DFT results

DFT (r2SCAN) gives barium titanate (space group R3m) (remark: without LO-TO splitting) a top zone-centre optical mode of 870 cm^-1. In experiments on BaTiO3 (tetragonal perovskite, P4mm), the highest zone-centre phonon is 520 cm⁻¹ (powder, 300 K, Raman spectroscopy).

DFT (r2SCAN) predicts that rock-salt hafnium carbide (space group Fm-3m) (at 8 gigapascals) (remark: without LO-TO splitting) has a top zone-centre optical mode of 448 cm^-1.